DFT results

DFT (PBEsol) predicts that lithium aluminum hexafluoride (space group R-3) has a formation energy of -3.21 eV/atom. In experiments on Li3AlF6 (C2/c), the formation enthalpy is -3384 kJ/mol (298 K, NIST-JANAF thermochemical tables).